r2SCAN+U gives C₁₆H₁₂N₄O₂₂Rb₂U in P-1 an electrons per atom (filled shells, H 1s) of 0.4 and a band centre from the valence band top (filled shells, H 1s) of -7.04 eV. EAM (force field) gives WCu₇ in I4/mmm a lowest optical phonon at the zone centre (negative if imaginary) of 86.62 cm⁻¹. HSE06+D3 predicts that C₁₄H₁₄N₄O₄ in P-1 ((100) in-plane biaxial strain of +4.5%, no out-of-plane cell relaxation) has a theoretical smallest direct gap of 3.246 eV. r2SCAN shifted to the HSE06 gap predicts that Li₃Rh₂US₆ in C2/m has a theoretical onset above band gap of 0.24 eV, an onset of direct absorption at 10 per μm of 0.98 eV and an efficiency of an ideal solar cell 0.5 μm thick by direct absorption of 8.9 %. r2SCAN meta-GGA predicts that La₂Pt₆Ge in C2/m has an energy of formation of -1.0 eV/atom. r2SCAN+U gives Ni(VO)₂(PO₄)₂·4H₂O in I4/m a field gradient Vzz (P) of 0.91 ×10²¹ V/m² and a field gradient's asymmetry (P) of 0.00. DFT (PBEsol) predicts that Nb₂Ni in I4/mcm has a lowest optical phonon at the zone centre (negative if imaginary) of 94.30 cm⁻¹, a resistivity from phonons at 300 K (in the basal plane) of 68.48 μΩ cm, a resistivity from phonons at 300 K (along c) of 50.41 μΩ cm, an electron-phonon coupling constant λ of 0.929 and an electrons' mean free path at 300 K of 1.553 nm. BLYP predicts that bismuth triselenide in P2₁/m has a volume of 37 Å³/atom. When Bi2Se3 (R-3m) is measured, the volume is 28.38 Å³/atom (diffraction). r2SCAN meta-GGA gives a neutral selenium vacancy (VSe) in SrCuSeF in P4/nmm (μ_Se at the Se-rich limit) a defect formation energy of 2.9 eV. r2SCAN meta-GGA predicts that Y₂Cu₃Al in Fmmm has a mean Bader basin volume (Y) of 16.0 Å³, a mean Bader basin volume (Cu) of 21.9 Å³ and a mean Bader basin volume (Al) of 17.5 Å³. r2SCAN with HSE06 band edges gives interstitial Te in Bi2TeO6 in P21/c (remark: further charges may be stable) a transition level above valence band (0/-2) of 3.50 eV and a transition level below conduction band (0/-2) of 1.41 eV. r2SCAN meta-GGA gives MgGe₂O₅ (110) in P-1 (O termination above O, O and O) a filled surface states above valence top of 0.52 eV, an empty surface states below conduction bottom of 0.18 eV and a tensile surface stress averaged over directions of 2.3 N/m. r2SCAN meta-GGA gives the Mössbauer hyperfine parameters of 99Ru in TaMn₄Ru in F-43m an isomer shift against Ru metal (Ru) of -0.18 mm/s, a quadrupole coupling (Ru) of 0.08 mm/s, a field gradient Vzz (Ru) of 1.09 ×10²¹ V/m² and a field gradient's asymmetry (Ru) of 0.20. HSE06 hybrid DFT gives LaUCl₆ in P-6 a theoretical least direct gap of 3.10 eV. DFT (PBEsol) predicts that InGa₃BAs₅ in R3m has an energy of formation of -0.1 eV/atom. r2SCAN+rVV10 gives a film of Ti(0001) on ThO₂(111) a spacing of 1.24 Å. r2SCAN+U predicts that Sr₂CoSnO₆ in P4/mmm has a bulk modulus of 161 GPa. r2SCAN+rVV10 gives AuSnTe in P213 a shear modulus of 26.4 GPa, a Young's modulus of 70.9 GPa, a Poisson ratio of 0.34, a density of 9.50 g/cm³, a hydrostatic bulk modulus of 74.3 GPa and a universal anisotropy index of 0.10. r2SCAN meta-GGA predicts that Zr₂VMo₅N₃ in P4/mmm has a volume of 13 Å³/atom. r2SCAN meta-GGA gives Ba₆Au₃Ge in P2₁/m an electrons per atom (filled shells, Ba 5p) of 6.0, a band centre from the Fermi level (filled shells, Ba 5p) of -14.39 eV, an electrons per atom (filled shells, Au 5d) of 9.9, a band centre from the Fermi level (filled shells, Au 5d) of -4.80 eV, an electrons per atom (filled shells, Ge 4s) of 1.8 and a band centre from the Fermi level (filled shells, Ge 4s) of -7.23 eV. r2SCAN meta-GGA gives TlUSbO6 in Imma a mean Bader basin volume (Tl) of 35.5 Å³, a mean Bader basin volume (U) of 14.2 Å³, a mean Bader basin volume (Sb) of 8.9 Å³ and a mean Bader basin volume (O) of 15.8 Å³. r2SCAN+rVV10 gives Cs₂Cu₂TiSe₄ in P4₂/mcm a mean on site force constant (Cs) of 33 N/m, a mean on site force constant (Cu) of 64 N/m, a mean on site force constant (Ti) of 265 N/m and a mean on site force constant (Se) of 120 N/m. r2SCAN meta-GGA gives Ca₃MnTa₃N₈ in R-3m an elastic constant (C11) of 406 GPa, an elastic constant (C12) of 86.0 GPa, an elastic constant (C13) of 87.1 GPa, an elastic constant (C33) of 340 GPa, an elastic constant (C44) of 116 GPa and an elastic constant (C14) of -25.0 GPa. rev-vdW-DF2 gives ZrTeHBr in R3m a lowest optical phonon at the zone centre (negative if imaginary) of 106.2 cm⁻¹. r2SCAN+U shifted to the HSE06 gap predicts that Na₄LiFeF₈ in Cmmm has a refractive index at 589 nm (along a) of 1.37, a refractive index at 589 nm (along b) of 1.36 and a refractive index at 589 nm (along c) of 1.38. r2SCAN+SOC predicts that La₅YAu₄Zn₂ in I4mm has a volume of 26 Å³/atom. GW (G0W0@r2SCAN) predicts that Cd₄Hg₂S₃TeSe₂ in Cm (-1.2% (001) biaxial strain) has a theoretical smallest direct gap of 0.673 eV. GFN1-xTB (tight binding) gives NiIr₇ in I4/mmm a lowest optical phonon at the zone centre (negative if imaginary) of 55.66 cm⁻¹. r2SCAN with HSE06 band edges predicts that substitutional carbon on the bismuth site (CBi) in Hf₂RuPdBi₂ in I-42d (remark: further charges may be stable) has a unpaired electrons (charge +2) of 1 and a unpaired electrons (charge 0) of 1. r2SCAN meta-GGA predicts that Mn₂Pt₃Ga in C2/m has a resistivity times mean free path along worst axis of 29.4 ×10⁻¹⁶ Ω m² and a spin polarisation of current of 28 %. r2SCAN with spin–orbit coupling gives C₁₄H₁₄FNO₂ in P-1 a valence spin splitting of 0.00 meV, a valence spin splitting coefficient α of 0.00 eV Å, a conduction spin splitting of 0.00 meV and a conduction spin splitting coefficient α of 0.00 eV Å. r2SCAN+rVV10 gives Rb₃TlCe₃Se₈ in R-3m a mean Bader charge (Rb) of 0.81 e, a mean Bader charge (Tl) of 0.77 e, a mean Bader charge (Ce) of 1.86 e and a mean Bader charge (Se) of -1.10 e.